MnFe₃B₄ (Pm, No. 6)
functional: r2SCAN
energy above hull: 22 meV/atom
cohesive energy: 5.55 eV/atom
states at Fermi level: 0.46 per eV per atom
unenhanced Sommerfeld coefficient: 8.72 mJ/(mol K²)
density: 6.69 g/cm³

Nb₂TaVSi₄Sb₄ (I4mm, No. 107)
functional: PBEsol+DMFT
electronic heat capacity coefficient γ: 6.42 mJ/(mol K²)

K₄TlNp₃Se₈ (R3̄m, No. 166)
functional: r2SCAN+rVV10
energy above hull: 23 meV/atom
cohesive energy: 4.20 eV/atom
states at Fermi level: 0.29 per eV per atom
unenhanced Sommerfeld coefficient: 10.9 mJ/(mol K²)
density: 5.85 g/cm³
formation energy with spin-orbit coupling: -1.497 eV/atom

amorphous Zn79Ga21 oxide
functional: r2SCAN+rVV10
remark: a learned potential made the glass
vibrational entropy at 300 K: 2.78 k_B per atom
zero-point energy: 60.6 meV/atom

AlB2-type CaB₂
functional: r2SCAN, harmonic, at constant volume
harmonic heat capacity at 298 K by r2SCAN: 54.3 J/(mol K)

V₁₁Co (Immm, No. 71), [001] axis strained uniaxially by +1.2%
functional: PBEsol+DMFT
electronic heat capacity coefficient γ: 44.26 mJ/(mol K²)

Y₄Pd₃Al₁₆ (P4/mmm, No. 123)
functional: r2SCAN
energy above hull: 23 meV/atom
cohesive energy: 4.35 eV/atom
states at Fermi level: 0.19 per eV per atom
unenhanced Sommerfeld coefficient: 10.1 mJ/(mol K²)
density: 4.35 g/cm³

Cs₅NiAs₂ (Cmcm, No. 63)
functional: r2SCAN+rVV10
energy above hull: 43 meV/atom
cohesive energy: 2.26 eV/atom
states at Fermi level: 0.10 per eV per atom
unenhanced Sommerfeld coefficient: 1.84 mJ/(mol K²)
density: 4.49 g/cm³

Hf2Zn (I4/mmm)
functional: r2SCAN
energy above hull: 0.0 meV/atom
cohesive energy: 4.93 eV/atom
states at Fermi level: 0.67 per eV per atom
unenhanced Sommerfeld coefficient: 4.74 mJ/(mol K²)
density: 11.98 g/cm³
formation energy with spin-orbit coupling: -0.203 eV/atom

LaZr₂Pd₉ (P4/mmm, No. 123)
functional: r2SCAN
energy above hull: 7 meV/atom
cohesive energy: 5.18 eV/atom
states at Fermi level: 0.12 per eV per atom
unenhanced Sommerfeld coefficient: 3.2 mJ/(mol K²)
density: 10.54 g/cm³

La₄SbTe₂Se (P2/m, No. 10)
functional: r2SCAN+rVV10
energy above hull: 14 meV/atom
cohesive energy: 5.31 eV/atom
states at Fermi level: 0.50 per eV per atom
unenhanced Sommerfeld coefficient: 9.44 mJ/(mol K²)
density: 6.44 g/cm³
formation energy with spin-orbit coupling: -1.878 eV/atom

Zn₃BeO₄ (I4̄2m, No. 121)
functional: r2SCAN, harmonic, at constant volume
harmonic heat capacity at 298 K by r2SCAN: 145.6 J/(mol K)

RhPt3 (Pm-3m), (111) surface, 4.5 Å film
functional: PBEsol+DMFT
electronic heat capacity coefficient γ: 22.920 mJ/(mol K²)

B2 PdBe
functional: r2SCAN
energy above hull: 0.0 meV/atom
cohesive energy: 4.53 eV/atom
states at Fermi level: 0.46 per eV per atom
unenhanced Sommerfeld coefficient: 2.20 mJ/(mol K²)
density: 8.62 g/cm³
experiment: density = 8.54 g/cm³ (X-ray density)

Ba4Mo3O10 (I4/mmm)
functional: r2SCAN
energy above hull: 2 meV/atom
cohesive energy: 5.81 eV/atom
states at Fermi level: 0.29 per eV per atom
unenhanced Sommerfeld coefficient: 11.7 mJ/(mol K²)
density: 6.81 g/cm³

Sr5Ga2Sb (I4/mcm)
functional: r2SCAN
energy above hull: 3 meV/atom
cohesive energy: 2.81 eV/atom
states at Fermi level: 0.39 per eV per atom
unenhanced Sommerfeld coefficient: 7.28 mJ/(mol K²)
density: 4.14 g/cm³
formation energy with spin-orbit coupling: -0.660 eV/atom

Ti₆GaN (R3̄, No. 148)
functional: PBEsol+DMFT
electronic heat capacity coefficient γ: 25.024 mJ/(mol K²)

amorphous Ta65N35
functional: r2SCAN
remark: a learned potential made the glass; some cells are partly ordered
vibrational entropy at 300 K: 3.36 k_B per atom
zero-point energy: 50.1 meV/atom

TiCuSn (P6₃mc, No. 186)
functional: r2SCAN
vibrational entropy (50 K): 10.5 J/(mol K)
vibrational entropy (100 K): 35.1 J/(mol K)
vibrational entropy (200 K): 75.6 J/(mol K)
vibrational entropy (298 K): 102.9 J/(mol K)
vibrational entropy (600 K): 153.9 J/(mol K)
vibrational entropy (1000 K): 191.7 J/(mol K)

Pu₂Mo₃Si₄ (P2₁/c, No. 14)
functional: r2SCAN
energy above hull: 0.0 meV/atom
cohesive energy: 5.23 eV/atom
states at Fermi level: 0.79 per eV per atom
unenhanced Sommerfeld coefficient: 16.74 mJ/(mol K²)
density: 9.70 g/cm³
formation energy with spin-orbit coupling: -0.574 eV/atom

WRh₂Zn₂ (Cmmm, No. 65)
functional: r2SCAN
energy above hull: 131 meV/atom
cohesive energy: 4.61 eV/atom
states at Fermi level: 0.42 per eV per atom
unenhanced Sommerfeld coefficient: 4.95 mJ/(mol K²)
density: 11.81 g/cm³
formation energy with spin-orbit coupling: -0.245 eV/atom

Co₃(AsO₄)₂ (P2₁/c, No. 14)
functional: a learned potential, quasi-harmonic to first order, at constant pressure, on a structure that the potential relaxed and DFT didn't
heat capacity at constant pressure at 300 K by a learned potential: 239 J/(mol K)

CaIrIn₃ (Pnma, No. 62)
functional: r2SCAN
energy above hull: 35 meV/atom
cohesive energy: 3.75 eV/atom
states at Fermi level: 0.49 per eV per atom
unenhanced Sommerfeld coefficient: 5.75 mJ/(mol K²)
density: 8.14 g/cm³
formation energy with spin-orbit coupling: -0.464 eV/atom

ZrTe₂ (P2₁/m, No. 11)
functional: PET-OMAD-S (machine-learned potential)
lowest optical phonon at the zone centre (negative if imaginary): 58.30 cm⁻¹
mean linear thermal expansion coefficient at 300 K: 11.84 10⁻⁶/K
mean Grüneisen parameter at 300 K: 1.358
heat capacity at constant pressure at 300 K: 73.47 J/(mol K)
entropy at 298.15 K: 122.67 J/(mol K)
experiment: ZrTe2 (P-3m1): heat capacity = 74.1 J/(mol K) (298.15 K, low-temperature calorimetry), standard entropy = 124.2 J/(mol K) (298.15 K, low-temperature calorimetry)